Computed values

r2SCAN+D4 run on layered LiCoO2 (R-3m) finished: B_0 = 167 GPa; vs measured: bulk modulus = 149 GPa (powder, high-pressure X-ray diffraction)
PBEsol run on Ag4Cl3Br (I-42m), [001] axis strained uniaxially by +0.75% finished: min. optical phonon freq. at Γ (imag. as negative) = 16.01 1/cm
r2SCAN run on Sc3Cu2Zn9 (Immm) finished: Fermi-level DOS projected onto Sc 3d orbitals (per eV per Sc atom) = 1.17, Fermi-level DOS projected onto Cu 3d orbitals (per eV per Cu atom) = 0.096, Fermi-level DOS projected onto Zn 3d orbitals (per eV per Zn atom) = 0.012
HSE06 + spin-orbit coupling run on BaTe3O8 (C2/c), electrons as charge carriers finished: Seebeck coefficient S at T = 600 K and doping concentration 1e+18 cm⁻³ = -650 uV/K, Seebeck coefficient S at T = 600 K and doping concentration 1e+19 cm⁻³ = -453 uV/K, Seebeck coefficient S at T = 600 K and doping concentration 1e+20 cm⁻³ = -266 uV/K, Seebeck coefficient S at T = 600 K and doping concentration 1e+21 cm⁻³ = -97 uV/K
OFR2 run on Nb2Se (C2/m) finished: theoretical band gap = 0.0 eV
r2SCAN+rVV10 with HSE06 band edges run on Fm-3m rubidium bromide (100)/R-3c iridium trifluoride (10-11) heterojunction finished: valence-band edge of RbBr above that of IrF3 = -1.98 eV, conduction-band edge of RbBr above that of IrF3 = 0.145 eV
r2SCAN run on ZrFe4Al8 (I4/mmm) finished: elastic tensor component C11 = 294 GPa, elastic tensor component C12 = 42.1 GPa, elastic tensor component C13 = 42.6 GPa, elastic tensor component C33 = 307 GPa, elastic tensor component C44 = 74.0 GPa, elastic tensor component C66 = 85.4 GPa
r2SCAN run on HfTi2Se (Cmcm) (remark: metallic, and in good metals electrons carry most of the heat) finished: B/G = 1.80, longitudinal sound velocity v_L = 5.35 km s⁻¹, S-wave velocity V_S = 3.02 km s⁻¹, average sound speed v_avg = 3.36 km s⁻¹, Debye temperature θ_D = 386 K, minimum lattice thermal conductivity κ_min = 0.94 W/m·K